monoclinic Al4GeO8 (C2/m), Ge-on-Al antisite (GeAl), 4i Wyckoff site with reduced coordinates (0.24, 0, 0.64) / r2SCAN with HSE06 band edges / transition level (+/-) above E_v 4.97 eV / transition level (+/-) below E_c 0.98 eV
film of CaHf on amorphous hafnium oxide / DFT-r2SCAN (remark: a learned potential made the glass; this method failed a lab check: effective work function on HfO₂) / effective work function of the metal on the dielectric 3.257 eV
scotlandite (lead(II) sulfite) / MACE-MPA-0 (machine-learned potential) / enthalpy of formation -1.5 eV per atom [lab value: PbSO3 (phase not stated): formation enthalpy -669.9 kJ/mol, or -1.389 eV/atom (298 K)]
hexagonal Ca3Ir(CN)3 (P6_3/m), calculated at 300 K / DFT-r2SCAN / 50% thermal conductivity accumulation frequency at 100 nm grain size 50 cm⁻¹ / 90% thermal conductivity accumulation frequency at 100 nm grain size 182 cm⁻¹
orthorhombic Ca2In5Bi (Pbam) / r2SCAN, intrinsic part, bands filled at 300 K / SHC for spin along the spin-current direction (r2SCAN) 226 ħ/e S/cm / spin Hall conductivity σ_SH from the r2SCAN meta-GGA 987 ħ/e S/cm
monoclinic Ti2Pd2Pt5 (C2/m) / DFT-r2SCAN / 400–700 nm absorption cross section per volume of a sphere in water in the small-particle limit 8.1 μm²/μm³ / 700–1350 nm absorption cross section per volume of a sphere in water in the small-particle limit 3.6 μm²/μm³
hexagonal V4ZnSnC2 (P-6m2) / DFT-r2SCAN / electric field gradient V_zz at C 0.21 ×10²¹ V/m² / EFG asymmetry parameter η at the C site 0.31
tetragonal BaAg6Ge2 (P4/mmm) / DFT-r2SCAN / Ge NQCC (absolute value) 41.6 MHz / frequency of the uppermost Ge NQR line 6.93 MHz
SrAu9Bi2 (R-3m) / DFT-r2SCAN / Drude plasma energy ħΩ_p 3.83 eV / rms Fermi velocity ⟨v_F²⟩^(1/2) 5.97 ×10⁵ m/s / product of electrical resistivity ρ and carrier mean free path λ 21.2 ×10⁻¹⁶ Ω m² / minimum unscreened plasma frequency 3.81 eV / ħω_p (max) 3.84 eV / resistivity–mean free path product along the best axis 21.0 ×10⁻¹⁶ Ω m²
orthorhombic Ca2Ag3In5 (Cmc2_1) / DFT-r2SCAN / average volume per atom 24 Å³ per atom
tetragonal La2Bi (I4/mmm) / r2SCAN+rVV10 / enthalpy of formation -0.9 eV per atom
cadmium telluride/Mg0.5Cd0.5Te heterostructure (substrate: CdTe(110)) / HSE06 + SOC / conduction band lineup (second layer measured from the first layer) 0.447 eV / valence band lineup (first layer measured from the second layer) 0.324 eV / theoretical band gap of the first layer 1.266 eV / theoretical band gap of the second layer 2.038 eV
Pm-3m HoRh(100) on Imma SiB3(010) / r2SCAN+rVV10 / shortest distance across the interface 2.16 angstrom / interface dipole (ID) -0.612 eV
monoclinic C24H22Cl6N6O4Zn (C2) / r2SCAN+rVV10 / electric field gradient V_zz at Zn -3.26 ×10²¹ V/m² / EFG asymmetry parameter η at the Zn site 0.33 / Zn NQCC (absolute value) 9.62 MHz / frequency of the uppermost Zn NQR line 2.83 MHz
orthorhombic Au3ZnGa2 (Pmmn) / DFT-r2SCAN / interband ε_2 at 3 eV 15 / interband ε_2 at 5 eV 4.4
cubic CdZn7Se8 (F-43m) / DFT-r2SCAN / electron effective mass 0.13 m0
Fe2Si (P-3m1), u: 7.4, j: 0.88, double counting: fixed, bands: r2scan, kelvin: 640 / r2SCAN+DMFT at 640 K with U = 7.4 eV, J = 0.88 eV and a fixed double counting, paramagnetic / band gap of the paramagnetic state from DMFT 0.0 eV / largest dynamically screened local magnetic moment along a single axis in the paramagnetic phase (DMFT) 2.27 Bohr magnetons / largest equal-time local moment along one axis in DMFT 2.57 Bohr magnetons
Cs3PuCl7 (Cm) / r2SCAN+rVV10 / net magnetic moment μ 0.4 Bohr magnetons per atom
RbUNbO6 (Imma) / r2SCAN shifted to the HSE06 gap / refractive index for 589 nm light polarised parallel to the a-axis 2.15 / refractive index at 589 nm for light polarized along b 2.11 / index of refraction for c-polarized light (589 nm) 2.10
Ti2N (Cmcm) / MACE-MPA-0 (machine-learned potential) / enthalpy of formation -1.3 eV per atom [lab value: Ti2N (P42/mnm): formation enthalpy -397.4 kJ/mol (handbook value quoted as experimental)]
monoclinic In3Ga3P2As4 (Pm) / DFT-r2SCAN / electron effective mass 0.05 m0
monoclinic Ir3Si5 (P2_1/c) / DFT-HSE06 / theoretical E_gap 1.6 eV [lab value: band gap 1.2 eV (monoclinic, 300 K)]
tetragonal La2MnZnAs2O2 (P-4m2), calculated at 300 K / DFT-r2SCAN / cutoff frequency for 50% of the phonon heat transport 62 cm⁻¹ / cutoff frequency for 90% of the phonon heat transport 307 cm⁻¹
ZrRuC (P-62m) / DFT-r2SCAN / Drude plasma energy ħΩ_p 4.22 eV / rms Fermi velocity ⟨v_F²⟩^(1/2) 4.35 ×10⁵ m/s / product of electrical resistivity ρ and carrier mean free path λ 12.5 ×10⁻¹⁶ Ω m² / minimum unscreened plasma frequency 1.92 eV / ħω_p (max) 6.78 eV / resistivity–mean free path product along the best axis 4.96 ×10⁻¹⁶ Ω m²